First-principles data

| Crystal | Space group | Case | Functional | Remark | Result | expt. |
|---|---|---|---|---|---|---|
| K₂AuAlCl₆ (potassium gold aluminum chloride) | C2 | - | r²SCAN+rVV10 shifted to the HSE06 gap | - | b-axis refractive index at 589 nm 1.62; n (λ = 589 nm, E at 17° to c) 1.62; n(589 nm) at 25° from the a axis 1.71 | - |
| Fe3 Mg1 Ni2 O24 P6 Sb1 | P1 | - | HSE06 | - | largest magnitude of the magnetisation integrated over one Fe-centred atomic sphere 4.05 μB; largest magnitude of the magnetisation integrated over one Ni-centred atomic sphere 1.76 μB | - |
| pyroxene-type BiGaO₃ | - | at T = 600 K | r²SCAN | - | Λ_median of heat-carrying phonons 4.5 nm; median vg of heat-carrying phonons 2.0 km s⁻¹; κ-weighted median phonon relaxation time 2.9 ps | - |
| Ca-Rh compound Ca₅Rh₂ | C2/c | (110) surface, terminated by Ca over Rh | r²SCAN | - | Δz of surface Ca (positive away from the slab center) -0.46 Å | - |
| Mo-Pt-Zn compound MoPt₂Zn | P4/mmm | - | r²SCAN | - | compression modulus 229 GPa | - |
| bixbyite In₂O₃ | Ia3̄ | (111) surface, terminated by 3 O over 3 O and 3 O, from the bulk band edges | r²SCAN | - | E_vac − E_CBM 5.23 eV | surface electron affinity 4.18 eV ((111) face, 300 K, photoemission) |
| C₁₆H₂₄B₂P₂ | P1̄ | - | r²SCAN+D3(BJ) | - | a-axis length 6.667 Å; b lattice parameter 7.567 Å; lattice parameter c 8.978 Å; theoretical density 1.221 g/cm³; mean nearest-neighbour distance 1.155 Å; min. P–1NN distance 1.804 Å | a = 6.761, b = 7.616, c = 9.075 Å (single crystal, 99 K, single-crystal X-ray diffraction, on the paper's own axes) |
| Fe1 Sb1 Se1 | P2₁/c | - | r²SCAN + SOC | The undoped crystal's own electrons and holes change the coefficient by 10 μV/K or more up to 10¹⁹ per cm³ at 600 K and up to 10²⁰ at 900 K, and the second set's often at heavier doping and lower temperature too. Those values, of which some even have their sign reversed, hang on the gap, and on giving electrons and holes the same relaxation time. r2SCAN usually makes a gap too narrow | conductivity-to-relaxation-time ratio (undoped, most conductive direction, 600 K) 0.022 ×10¹⁸ per Ω m s; conductivity-to-relaxation-time ratio (undoped, most conductive direction, 900 K) 0.33 ×10¹⁸ per Ω m s; relaxation-time-normalized conductivity at 600 K (undoped, second-highest principal value) 0.018 ×10¹⁸ per Ω m s; relaxation-time-normalized conductivity at 900 K (undoped, second-highest principal value) 0.28 ×10¹⁸ per Ω m s; electrical conductivity divided by relaxation time (undoped, third-best conducting axis, 600 K) 0.015 ×10¹⁸ per Ω m s; electrical conductivity divided by relaxation time (undoped, third-best conducting axis, 900 K) 0.26 ×10¹⁸ per Ω m s | - |
| ZrNbAlC (zirconium niobium aluminum carbide) | P3̄m1 | - | r²SCAN | doubtful | λep 0.351 | - |
| As4 Be2 Ge1 Sn1 | I4̄ | - | r²SCAN | - | K/μ 1.40; P-wave velocity VP 5.29 km s⁻¹; speed of sound (transverse waves) 3.20 km s⁻¹; mean sound speed 3.54 km s⁻¹; Debye temp. 381 K; κ_min 0.85 W/(m·K) | - |
| Co-Pd-Zn compound Co₄Pd₄Zn | I4/mmm | double counting: fixed, bands: pbesol, kelvin: 600 | PBEsol+DMFT at 600 K with a fixed double counting | - | proportion of states on the magnetic ions at the poorer edge of the DMFT band gap, defined as 0 if the gap is absent or set by a broad band 0.00 % | - |
| Fr3 Lu1 O8 P2 | P3̄m1 | barium dopant on a francium site (BaFr), defect at 2d (1/3, 2/3, 0.23), optimal synthesis conditions for its formation | r²SCAN with HSE06 band edges | further charges may be stable | formation energy at the VBM for charge state +1 -3.12 eV; formation energy at the VBM for charge state -1 8.72 eV | - |
| Pt2 S2 Se4 Ti1 | Cm | - | optB88-vdW | - | enthalpy of formation -0.71 eV atom⁻¹ | - |
| C4 Ge3 Si1 | P6̄m2 | - | PBE0 | - | calculated smallest direct gap 2.895 eV | - |
| CaPb₃Se₄ (calcium lead selenide) | Pm3̄m | - | r²SCAN+rVV10 | - | atomic volume 28.3 Å³/atom | - |
| Ni₅SnS (nickel tin sulfide) | P4/mmm | - | r²SCAN | - | interband ε2 at 0.5 eV 50; interband ε2 at 0.75 eV 48; interband ε2 at 1 eV 38; interband ε2 at 1.25 eV 27; interband ε2 at 1.5 eV 27; interband ε2 at 2 eV 18 | - |
| Ia-3 Y2O3(110) on P3121 Te(10-10) | - | - | r²SCAN+rVV10 with HSE06 band edges | - | valence band offset ΔEv (positive if lower in Te) -2.52 eV; conduction band offset ΔEc (positive if lower in Te) 2.75 eV | - |
| SrSnSe₂ (strontium tin selenide) | Cm | - | r²SCAN + SOC | The undoped crystal's own electrons and holes change the coefficient by 10 μV/K or more up to 10¹⁸ per cm³ at 600 K and up to 10¹⁹ at 900 K, and the second set's often at heavier doping and lower temperature too. Those values hang on the gap, and on giving electrons and holes the same relaxation time. r2SCAN usually makes a gap too narrow. HSE06 gives these bands a gap of 0.62 eV | conductivity-to-relaxation-time ratio (undoped, most conductive direction, 300 K) 0.00014 ×10¹⁸ per Ω m s; conductivity-to-relaxation-time ratio (undoped, most conductive direction, 600 K) 0.049 ×10¹⁸ per Ω m s; conductivity-to-relaxation-time ratio (undoped, most conductive direction, 900 K) 0.46 ×10¹⁸ per Ω m s; relaxation-time-normalized conductivity at 300 K (undoped, second-highest principal value) 6.1e-05 ×10¹⁸ per Ω m s; relaxation-time-normalized conductivity at 600 K (undoped, second-highest principal value) 0.023 ×10¹⁸ per Ω m s; relaxation-time-normalized conductivity at 900 K (undoped, second-highest principal value) 0.22 ×10¹⁸ per Ω m s | - |
| Sr2CaO3 | P-3m1 | Sr vacancy | r²SCAN with HSE06 band edges | - | (−/2−) defect level above the top of the valence band 1.30 eV; (−/2−) defect level below the bottom of the conduction band 3.57 eV | - |
| orthorhombic Cu₂SnTe₃(101)/hexagonal Ru(0001) junction | - | - | r²SCAN+rVV10 | - | ideal work of separation (W_sep) 2.43 J/m²; closest atomic contact across the interface 2.57 Å; contact potential Vc -0.966 eV | - |
| Ag-Zn compound AgZn₅ | P6̄2m | - | HISS | - | atomic volume 15.0 Å³/atom | - |
| NaInI4 | P21/c | - | r²SCAN+rVV10 shifted to the HSE06 gap | - | E_onset (direct absorption, α = 1/μm) 3.34 eV; calculated onset–gap separation (E_onset − E_gap) 0.07 eV; E_onset (direct absorption, α = 10/μm) 3.71 eV; linear absorption coefficient (direct transitions, 589 nm) 0.00 per μm; ideal solar cell efficiency for a 0.5 μm thick absorber with direct absorption only 2.1 % | - |
| KCa₂TaO₅ (potassium calcium tantalum oxide) | Immm | - | HSE06 | - | lowest Γ-point phonon frequency excluding acoustic modes (imaginary reported as negative) 95.81 cm-1 | - |
| Ag₂Te (silver telluride) | P4/nmm | - | r²SCAN | - | Fermi-level density of states g(EF) in the presence of SOC 0.07 per eV per atom | - |
| Al4NAs3 | Amm2 | +1% biaxial strain in the (010) plane | AM05 | - | calculated energy gap 0.00 eV | - |
| C14 Laves phase Na2Ba | P63/mmc | - | r²SCAN | - | EFG tensor eigenvalue Vzz for Ba 0.46 ×10²¹ V/m²; barium electric field gradient (EFG) asymmetry parameter 0.00; abs(CQ) for Ba 2.63 MHz; highest zero-field quadrupole resonance frequency of the Ba nuclei 1.31 MHz | - |
| Zn-Sn compound ZnSn | P6₃/mmc | Mössbauer hyperfine parameters of 119Sn | r²SCAN | - | Sn isomer shift δ (vs. CaSnO₃ or SnO₂) 2.51 mm/s; nuclear quadrupole splitting of Sn -0.35 mm/s; EFG tensor eigenvalue Vzz for Sn 4.25 ×10²¹ V/m²; tin electric field gradient (EFG) asymmetry parameter 0.00 | - |
| KMnVBr₆ (potassium manganese vanadium bromide) | C2/c | - | r²SCAN + SOC | - | orbital moment μL of V for b-axis magnetisation -0.027 μB | - |
| Cl1 H1 Pa1 | R3̄m | - | r²SCAN+rVV10 | - | N(EF) 0.63 per eV per atom | - |
| Mg₂CdO₃ (magnesium cadmium oxide) | P3̄m1 | (101̄0) biaxial strain, ε = -0.8% | GGA-PBEsol | - | atomic volume 10.5 Å³/atom | - |
| CaTe2O5 | P21/c | Te vacancy, site 4e at 0.26 0.68 0.22 | r²SCAN with HSE06 band edges | - | ZPL energy for electron capture by the 0 charge state 2.52 eV; reorganization energy for electron capture by the q = 0 defect 1.70 eV; average phonon energy for electron capture in charge state 0 95 meV; classical nonradiative multiphonon (NMP) barrier for electron capture in charge state 0 0.10 eV | - |
| In2Ga3Al2P7 | R3m | +0.75% uniaxial strain along [1-100] | HSE06 | - | calculated energy gap 1.84 eV | - |